{"formula": "orthorhombic PdSe2", "sg": "Pbca", "case": "on the r2SCAN structure", "xc": "r²SCAN with independent particles and HSE06's gap, where absorption reaches 1 per μm", "remark": "by direct transitions alone, 0.65 eV above the indirect gap", "calculated opt. band gap [eV]": 1.64, "observed": "band gap 0.5 eV (layered pentagonal, optical transmission and reflection)"}